Calculated properties

crystal & symmetry & system & functional & remark & result & experiment \\
\hline
Ba6MgZn & I4/mmm & - & DFT-r2SCAN & - & Ba 5p orbital occupancy per atom 6.0; normalized first moment of the occupied Ba 5p projected density of states about E$_F$ -14.59 eV; Zn 3d orbital occupancy per atom 10; normalized first moment of the occupied Zn 3d projected density of states about E$_F$ -7.10 eV & - \\
monoclinic Li$_2$Mn$_2$(SO$_4$)$_3$ & C2/c & - & r2SCAN+U & - & magnetization M 0.00 μB/atom & - \\
trigonal CaPdTeO$_6$ & P$\bar{3}$1c & - & DFT-r2SCAN & - & Pugh's ductility index (B/G) 2.01; speed of sound (longitudinal) 5.96 km s⁻¹; transverse speed of sound 3.26 km s⁻¹; average sound velocity 3.64 km s⁻¹; Debye temp. 461 K; κ$_L$,min 1.3 W/m·K & - \\
orthorhombic RuPtP & Pnma & - & DFT-r2SCAN & - & Re ε$_r$ at 633 nm wavelength 1.2; imaginary dielectric function ε$_2$(633 nm) 21 & - \\
rhombohedral Ca$_3$V$_2$O$_8$ & R$\bar{3}$m & electron carriers & r2SCAN + spin-orbit coupling & - & 300 K Seebeck coefficient when doped to 1e+18 carriers per cubic centimeter -695 uV/K; 300 K Seebeck coefficient when doped to 1e+19 carriers per cubic centimeter -497 uV/K; 300 K Seebeck coefficient when doped to 1e+20 carriers per cubic centimeter -301 uV/K; 300 K Seebeck coefficient when doped to 1e+21 carriers per cubic centimeter -122 uV/K & - \\
TlCdF3 & Pm-3m & - & HSE06+BSE & - & ground-state direct-exciton binding energy 0.870 eV; energy of the first bright exciton 4.963 eV; onset of the high-absorption region (α ≥ 10/μm) 4.739 eV; reflectance R at λ = 589 nm 9.244 %; real refractive index (589 nm) 1.874 & - \\
trigonal Rb$_3$Ac(BO$_3$)$_2$ & P$\bar{3}$m1 & - & DFT-r2SCAN & - & mean Bader charge on rubidium atoms 0.85 e; mean Bader charge on actinium atoms 2.32 e; mean Bader charge on boron atoms 2.39 e; mean Bader charge on oxygen atoms -1.61 e & - \\
trigonal La$_3$Rh$_9$GeB$_2$ & P$\bar{3}$m1 & - & DFT-r2SCAN & - & heat of formation -0.69 eV/atom & - \\
tetragonal Sr$_5$Co$_2$N$_4$(001) & P4/ncc & top layer 4 Sr, then 4 N & DFT-r2SCAN & The ionisation energy lies outside the usual range, so it may be wrong & depth of empty surface states below the conduction band minimum 0.30 eV; half the trace of the surface stress tensor (tensile positive) 1.5 N/m & - \\
monoclinic Ca$_2$In$_2$I$_3$Cl$_3$ & Cm & - & DFT-r2SCAN & doubtful: two programs disagree under PBEsol & CBM effective mass 1.75 m_e & - \\
tetragonal YRuRhB$_2$ & I$\bar{4}$m2 & - & DFT-r2SCAN & - & D(E$_F$) 0.13 per eV per atom & - \\
trigonal BaMg$_2$N$_2$ & P$\bar{3}$m1 & at p = 6 GPa & DFT-HSE06 & - & calculated E$_{gap}$ 1.88 eV & - \\
La6AsS5 & C2/m & - & MVS & - & calculated E$_{gap}$ 0.00 eV & - \\
CaV2O6 & C2/m & electrons & r2SCAN + spin-orbit coupling & The electrons are so heavy that they may hop rather than move in bands, which the calculation assumes & 300 K Seebeck coefficient when doped to 1e+18 carriers per cubic centimeter -830 uV/K; 300 K Seebeck coefficient when doped to 1e+19 carriers per cubic centimeter -632 uV/K; 300 K Seebeck coefficient when doped to 1e+20 carriers per cubic centimeter -434 uV/K; 300 K Seebeck coefficient when doped to 1e+21 carriers per cubic centimeter -240 uV/K & - \\
Gd2Ni7 & R-3m & - & DFT-r2SCAN & - & proportion of the positive part of the thermal expansion coefficient α at 300 K cancelled by phonons with Grüneisen parameter γ < 0, from the r2SCAN functional 0.00 %; r2SCAN full-QHA average linear CTE at 300 K 11.8 10⁻⁶/K & - \\
monoclinic Ba$_2$Sr$_3$CaS$_6$ & C2/m & - & r2SCAN+rVV10 & - & heat of formation -2.44 eV/atom & - \\
monoclinic HfO$_2$ & - & complex formed by a substitutional Lu impurity at the Hf site and a substitutional Ti impurity at the Hf site & DFT-HSE06 & - & transition level ε(1−/2−) measured from the VBM 4.05 eV; transition level ε(1−/2−) measured down from the CBM 1.63 eV; transition level ε(2−/3−) measured from the VBM 5.53 eV; transition level ε(2−/3−) measured down from the CBM 0.15 eV & - \\
orthorhombic Mn$_3$Fe$_2$O$_8$ & Pmn2$_1$ & - & r2SCAN+U & - & hull distance 35 meV atom⁻¹; calculated density 4.97 g/cm^3 & - \\
orthorhombic Ag$_2$HgSnS$_2$Se$_2$ & Fmm2 & +2.4% biaxial (001) strain at constant perpendicular cell length & DFT-PBEsol & without LO-TO splitting & top zone-centre optical mode 286 1/cm & - \\
orthorhombic SrLaAuTe$_2$S & Cmcm & - & r2SCAN+rVV10 shifted to the HSE06 gap & - & calculated offset of the absorption onset above the band gap 0.33 eV; direct absorption onset at α = 10 μm⁻¹ 2.44 eV; α$_{direct}$ at λ = 589 nm 4.1 per μm; theoretical maximum power conversion efficiency of a 0.5 μm thick solar cell from direct absorption 25.0 % & - \\
monoclinic As$_2$P & C2/m & - & HSE06 + spin-orbit coupling & - & undoped Seebeck coefficient along the best-conducting direction at 900 K 93 uV/K; undoped Seebeck coefficient along the second-best conducting direction at 900 K -541 uV/K; Seebeck coefficient α without doping (third most conductive axis, T = 900 K) -522 uV/K & - \\
orthorhombic CePt$_2$Au$_3$ & Imm2 & - & DFT-r2SCAN & - & heat of formation -0.67 eV/atom & - \\
amorphous SiO2/largely crystalline HfO2 with an oxide layer of 50% La and 50% Mo & - & - & DFT-r2SCAN & a learned potential made the glass & threshold voltage shift ΔV$_{th}$ -0.446 V; extra thickness 3.736 Å; energy per cation with respect to the bulk crystalline oxide -0.535 eV & - \\
rhombohedral BaPdAg$_2$Ga$_4$ & R$\bar{3}$m & - & DFT-HSE06 & - & density of states within about 0.4 eV of the Fermi energy 0.345 states/eV per atom & - \\
rhombohedral Ba$_3$V$_2$O$_8$ & R$\bar{3}$m & vacancy on the vanadium sublattice, defect formation energy minimized over growth conditions & r2SCAN with HSE06 band edges & - & energy of formation for net charge +2 with the electron chemical potential at the VBM -1.18 eV; energy of formation for net charge 0 with the electron chemical potential at the VBM 3.86 eV; energy of formation for net charge -1 with the electron chemical potential at the VBM 6.85 eV; energy of formation for net charge -2 with the electron chemical potential at the VBM 10.61 eV & - \\
hexagonal Ba$_3$LaIr$_2$O$_9$ & P6$_3$/mmc & - & DFT-r2SCAN & - & magnetization M 0.07 μB/atom & - \\
RbLaMnS3 & Cmcm & - & r2SCAN+rVV10 & - & hole effective mass along the a axis 2.1 m_e; hole effective mass along [010] 3.4 m_e; c-axis hole effective mass 4.1 m_e & - \\
BiAsO4 & P21/c & interstitial H & r2SCAN with HSE06 band edges & - & transition level ε(1+/1−) measured from the VBM 3.53 eV; transition level ε(1+/1−) measured down from the CBM 1.29 eV & - \\
rhombohedral K$_4$BeBi$_2$ & R$\bar{3}$m & - & DFT-HSE06 & - & calculated E$_{gap}$ 1.11 eV & - \\
Y3Ag4Zn2 & C2/m & - & DFT-r2SCAN & - & Y 4d partial density of states at the Fermi level per eV per Y atom 1.11; Ag 4d partial density of states at the Fermi level per eV per Ag atom 0.041; Zn 3d partial density of states at the Fermi level per eV per Zn atom 0.006 & - \\
monoclinic Ba$_3$Pt$_3$AlZn$_2$In$_3$ & Cm & - & DFT-HSE06 & - & V/N 27.0 Å³/atom & - \\
Ca3Zn3Te2O12 & Ia-3d & - & DFT-r2SCAN & - & V/N 12.4 Å³/atom & volume = 12.60 Å³/atom (diffraction) \\